First-principles data

r²SCAN + SOC run on tetragonal NaCuIn2Se4 in I-4 finished: depth of the split-off band below the valence-band maximum = 0.12 eV, SOC-induced valence-band spin splitting = 7 meV, k-linear spin-splitting coefficient of the valence band = 0.16 eV Å, magnitude of the conduction-band spin splitting = 0.00 meV, CB spin-splitting coefficient α = 0.09 eV Å
r2SCAN run on orthorhombic V2CoRh3 in Cmmm finished: magnetic Curie temperature = 522 K, T_MF = 703 K, paramagnetic Curie temperature θ_p = -655 K, magnon bandwidth W = 485 meV
HSE06 + SOC run on trigonal BiSiTe3 in P-31m finished: thermoelectric power of the undoped crystal at room temperature = -304 μV/K, thermoelectric power of the undoped crystal at 600 K = -168 μV/K, thermoelectric power of the undoped crystal at 900 K = -94 μV/K
r²SCAN+rVV10 run on P-3m1 PdTe2(0001) on Ia-3 Y2O3(110) (remark: this method failed a lab check: work of separation) finished: W_sep = 0.550 J m⁻²
r2SCAN run on ScPd3 on 3C-SiC(001) finished: interfacial energy per unit area (γ_int) = 1.47 J m⁻²
r2SCAN run on a-Ge–As–Te (25 at.% Ge, 27 at.% As and 48 at.% Te) (remark: a learned potential made the glass) finished: zero-frequency dielectric constant = 18.560
r2SCAN run on SrFeSn3 in I4mm finished: g(E_F) = 0.58 per eV per atom
HSE06 run on chalcopyrite AgGaS2 in I-42d, interstitial Ag finished: charge-state transition level (+/0) referenced to the VBM = 2.25 eV, charge-state transition level (+/0) under the CBM = 0.03 eV
PBEsol run on (120) tetragonal Fe4Ni5Al10 surface in I4/m, no spin finished: surface energy per unit area = 2.16 J m⁻²
r²SCAN+rVV10 run on monoclinic RhSeF in C2/m, at 600 K finished: median phonon group velocity (heat-carrying modes, minimum-κ direction) = 0.93 km/s, median lifetime of the phonons responsible for heat conduction along the hardest heat-flow direction = 15 ps
r2SCAN run on MnFeGa in P63/mmc finished: net spin moment = 2.00 Bohr magnetons per atom
r2SCAN run on NbMoPt4 in Pmmm, (110) surface, 6.8 Å film finished: mean nearest-neighbour distance = 2.699 Å, film thickness (nucleus to nucleus) = 4.574 Å, shortest interatomic contact = 2.631 Å
r²SCAN+rVV10 shifted to the HSE06 gap run on monoclinic Tl3SmSc2Te6 in C2/m (remark: 4f levels left out) finished: calculated offset of the absorption onset above the band gap = 1.13 eV, optical absorption edge at 10 μm⁻¹ (direct transitions only) = 2.31 eV, linear absorption coefficient (direct transitions, 589 nm) = 2.1 per μm, maximum theoretical PV efficiency for a 0.5-micrometer-thick absorber (direct absorption only) = 7.5 %
HSE06 + SOC run on Bi2OSe2 in P4/nmm finished: undoped electrical conductivity over relaxation time along the a axis at room temperature = 0.0015 ×10¹⁸ per Ω m s, undoped electrical conductivity over relaxation time along the a axis at 600 K = 0.29 ×10¹⁸ per Ω m s, undoped electrical conductivity over relaxation time along the a axis at 900 K = 1.9 ×10¹⁸ per Ω m s
r2SCAN run on orthorhombic YPt6Cu6 in Immm finished: avg. Im ε_inter for λ from 800 to 2500 nm = 48
r2SCAN run on rhombohedral Y4Ag2AuAl in R-3m finished: ε″ (interband, 3 eV) = 9.6, ε″ (interband, 5 eV) = 5.0
vdW-DF-cx run on rhombohedral HfSeS in R3m finished: ρ = 6.74 g/cc, decomposition energy (negative if stable) = 10 meV/atom
r2SCAN run on trigonal Cs2Pb2Po(CO3)F2 in P3m1 finished: cell volume per atom = 24.6 Å³/atom
r²SCAN+U run on monoclinic TlMnF4 in C2/c finished: m_e* at 10° from the (100) plane normal = 2.6 m₀, electron effective mass at 10° from the c axis = 6.4 m₀, electron m* (∥ b) = 11 m₀
HSE06, with r²SCAN's spin-orbit correction run on tetragonal CaCeP2 in I4_1/amd, wavelength: 850, thickness: 1500, diameter: 20, bias: 2, gap: HSE06, bands: hse06 finished: calculated photodiode E_g = 0.93 eV
r²SCAN+rVV10 with HSE06 band edges run on SrMg2N2(0001)/Ge(111), fit 2 finished: hole barrier from SrMg2N2 into Ge = -0.723 eV, electron barrier from Ge into SrMg2N2 = 1.55 eV
r²SCAN with HSE06 band edges run on orthorhombic discandium trisulfide in Fddd, Mn_Sc, site 16g at 0.12 0.12 0.04, in the growth that favours it most finished: formation energy E_f of the defect with charge -1 for a Fermi level at the top of the valence band = 1.53 eV
r2SCAN run on trigonal Cu2GaAlO4 in P-3m1, at 600 K finished: wavenumber below which vibrational modes carry 50% of the heat current = 81 cm^-1, wavenumber below which vibrational modes carry 90% of the heat current = 341 cm^-1
r²SCAN+rVV10 run on LaB6(111) on top of YOF(0001) finished: minimum distance across the interface d_min = 2.54 Å, interface dipole barrier = 0.75 eV
r²SCAN + SOC run on orthorhombic IrAsSe in Pca2_1, conduction-band electrons finished: maximum S²σ/τ at room temperature = 6.8 ×10¹⁰ W/(m K² s), maximum S²σ/τ at 600 K = 24 ×10¹⁰ W/(m K² s), maximum S²σ/τ at 900 K = 45 ×10¹⁰ W/(m K² s)
r2SCAN run on (001) orthorhombic Sc5WRu6 surface in Cmmm, terminated by 3 Ru, with Sc2W beneath finished: WF = 3.93 eV
MACE-MPA-0 (machine-learned potential) run on rhombohedral Zr2Si5C4Ge3 in R3m, at 1 GPa (remark: doubtful: it relaxed to a cell whose proportions differ from the given one's by over 8%) finished: cell volume per atom = 15.3 Å³/atom
r2SCAN run on hexagonal magnesium diboride finished: main component V_zz of the EFG tensor at Mg = -0.31 ×10²¹ V/m², Mg-site field-gradient asymmetry parameter = 0.00, magnitude of the Mg quadrupole coupling constant = 1.50 MHz, highest-frequency Mg NQR line = 0.449 MHz, main component V_zz of the EFG tensor at B = 1.68 ×10²¹ V/m², B-site field-gradient asymmetry parameter = 0.00; vs experimental value: quadrupole coupling = 1.49 MHz (for Mg, for ²⁵Mg, at room temperature, by nuclear magnetic resonance, on a powder)
r²SCAN+U run on ZnV3O8 in Iba2 finished: mean onsite force constant of the zinc atoms = 131 N/m, mean onsite force constant of the vanadium atoms = 622 N/m, mean onsite force constant of the oxygen atoms = 253 N/m
r2SCAN run on AuCu3-type LaPd3 finished: cell volume per atom = 18.5 Å³/atom; vs experimental value: volume = 18.98 Å³/atom (diffraction)
r²SCAN+rVV10 run on monoclinic Sr2Au2Sb in C2/m finished: nearest-neighbour spacing d(Au–Au) = 2.73 Å, shortest Au–Sb bond length = 2.73 Å, shortest Sr–Au bond length = 3.23 Å
LAK run on α-TeO2 in P41212, +3% biaxial strain in the (001) plane, other dimensions held finished: electron effective mass = 0.92 m₀